Simulation summary

crystal, space group, theory, logarithmic derivative of the magnetic moment with respect to volume, bulk modulus [GPa], lab value
monoclinic VPd2Au6, "C2/m, no. 12", DFT (r2SCAN), 0.52, 154, -
MnRh3Zn2, Cmmm, DFT (r2SCAN), 0.71, 188, -
monoclinic Y2ZnGe, "P21/m, no. 11", DFT (r2SCAN), -0.96, 74.0, -
Mg3FePt12, P4/mmm, DFT (r2SCAN), 0.78, 214, -
tetragonal NbCo3In2, "P4/mmm, no. 123", DFT (r2SCAN), 1.47, 130, -
orthorhombic titanium(II) telluride (TiTe), "Pnma, no. 62", DFT (r2SCAN), 3.62, 49.7, -
rhombohedral La3Fe7Ga2, "R-3m, no. 166", DFT (r2SCAN), 0.69, 81.4, -
monoclinic Y2PtSi2, "C2/m, no. 12", DFT (r2SCAN), -1.63, 110, -
hexagonal manganese monogermanide (MnGe), "P6/mmm, no. 191", DFT (r2SCAN), 0.84, 131, "MnGe (cubic B20, P213): bulk modulus = 106 GPa (powder, neutron diffraction under pressure)"
triclinic La2Y5Sc2, "P-1, no. 2", DFT (r2SCAN), 2.48, 34.6, -
tetragonal BaYMn2O5, "P4/nmm, no. 129", r2SCAN+U, 0.08, 122, -
monoclinic BiVSe2, "C2, no. 5", DFT (r2SCAN), 0.48, 61.3, -
Y5ScMg4, P4/mmm, DFT (r2SCAN), 1.73, 43.6, -
tetragonal V2Co9Ga, "P4/mmm, no. 123", DFT (r2SCAN), 1.66, 204, -
tetragonal HfNi9Zn2, "P4/mmm, no. 123", DFT (r2SCAN), 1.01, 194, -
ZrFeSi, Pnma, DFT (r2SCAN), 1.45, 150, -